Computed values

With r²SCAN+rVV10 with independent particles and HSE06's gap, at long wavelengths, we obtain for tetragonal KBr₂Cl in P4/mmm an IPA birefringence Δn(0) in the static limit of 0.949 and a zero-frequency IPA refractive index n(0) of 1.87.
With PBE, we obtain for GaP (gallium monophosphide) (remark: doubtful) a me* of 0.19 m_0. Measurements on it find an electron mass of 0.35 m_e (298 K).
With HSE06, we obtain for AlTaO4 in F-43m a heat of formation of -3.0 eV atom⁻¹.
With r2SCAN, we obtain for tetragonal Co₄Ni₅H in I4/mmm a crystallographic density Dx of 9.01 g/cc, a formation energy ΔEcp relative to the most competing phases of 29 meV atom⁻¹, a crystal binding energy relative to isolated atoms of 4.44 eV atom⁻¹ and a DOS(EF) of 0.69 per eV per atom.
With PBEsol, we obtain for tetragonal Hf₂Ge in I4/mcm a heat of formation of -0.7 eV atom⁻¹.
Calculations on tetragonal Al₂BP₃ in I-4m2 (+1% [100] uniaxial strain) with optB86b-vdW yield a me* of 0.34 m_0.
Calculations on BeNH in P4/nmm (carriers: electrons) with full matrix elements in PBEsol, on HSE06's bands yield an electron mobility μe (full matrix elements) of 490 cm²/Vs.
With r2SCAN, we obtain for tetragonal Ti₂CoB₂ in P4/mbm a cell volume per atom of 10 Å3/atom.
With G₀W₀@r²SCAN, we obtain for triclinic MnCrRh₂O₆ in P1 (start: r²SCAN) a spin splitting of the conduction band edge (r2SCAN+G0W0) of 0.00 eV and a quasiparticle spin splitting of the VB edge in r²SCAN-based G_0W_0 of 0.00 eV.
Calculations on rock-salt rubidium fluoride in Fm-3m with r²SCAN+rVV10 yield a cell volume per atom of 22 Å3/atom. Experimentally, it has a volume of 22.43 Å³/atom (diffraction).
Calculations on PtAs2 in Pa-3 with PBEsol yield a lattice parameter a of 5.987 Å. In the lab, PtAs2 (Pa-3) shows a = 5.95 Å (C2 (pyrite type), diffraction).
With r²SCAN, initial state alone, we obtain for hexagonal YPtAs in P6₃/mmc (element: As) a mean initial-state As 3d5/2 core-level binding energy of 40.93 eV and a span of 3d5/2 core-level energies over all arsenic sites without final-state effects of 0.00 eV.